Computed values

At the DFT-HSE06 level, Cs2LiYI6 (cesium lithium yttrium iodide) (space group Fm-3m) (-1% uniaxial deformation along [110]) shows a calculated E_gap of 4.03 eV.
According to DFT-HSE06, a random alloy of As2S2.25O0.75 (space group P21/c) (remark: The cell didn't keep the structure that is given, since its atoms lie 0.36 Å (rms) from their sites, so its values are those of a distorted form) has a calculated E_gap of 3.00 eV.
According to DFT-HSE06, Mn3NbO8 (manganese niobium oxide) (space group Cc) has a calculated E_gap of 2.33 eV.
At the DFT-PBEsol level, a (010)-cut slab of Fe2Zr3Si4 (iron zirconium silicide) (thickness ≈ 8 Å, indices referred to the ordered cell, Cu substituted for the outermost Fe) shows a calculated E_gap of 0.00 eV.
According to DFT-HSE06, As4 Br2 Cl4 F7 K3 O1 (space group P1) has a calculated E_gap of 4.65 eV.
According to GLLB-SC, ScAlN2 (scandium aluminum nitride) (space group R3m) has a calculated E_gap of 5.49 eV.
At the r2SCAN-L level, Ca4 I2 S1 Te1 (space group P2/m) (at the lattice parameters of Ba4TeSI2) shows a calculated E_gap of 0.00 eV.
According to DFT-r2SCAN, LaAgAl4Ge2 (lanthanum silver aluminum germanide) (space group R-3m) has a calculated E_gap of 0.00 eV.
At the DFT-HSE06 level, VOCl (space group Pmmn) shows a calculated E_gap of 3.04 eV. Measurements on VOCl (Pmmn) find an optical gap of 2.1 eV (roughly, at an unstated temperature, by optical absorption, on thin flakes).
According to DFT-r2SCAN, Y2Ta4Al3N3 (space group C2/c) has a calculated E_gap of 0.00 eV.
According to DD-r2SCANH with spin-orbit coupling, CaGa2AlON3 (space group P63mc) has a calculated E_gap of 4.56 eV.
At the DFT-HSE06 level, KIn(C2O4)2·4H2O (space group I4_1/a) shows a calculated E_gap of 5.48 eV.
At the PBE0 level, Mg3 S2 Te1 (space group P-3m1) (-3% uniaxial deformation along [11-20]) shows a calculated E_gap of 1.24 eV.
According to DFT-HSE06, intermetallic AgCuZn2 (space group I-4m2) has a calculated E_gap of 0.00 eV.
At the DFT-HSE06 level, Rb2HgPuO6 (rubidium mercury plutonium oxide) (space group C2/m) shows a calculated E_gap of 0.09 eV.
According to DFT-r2SCAN, SrRuRhSi2 (strontium ruthenium rhodium silicide) (space group I-4m2) has a calculated E_gap of 0.00 eV.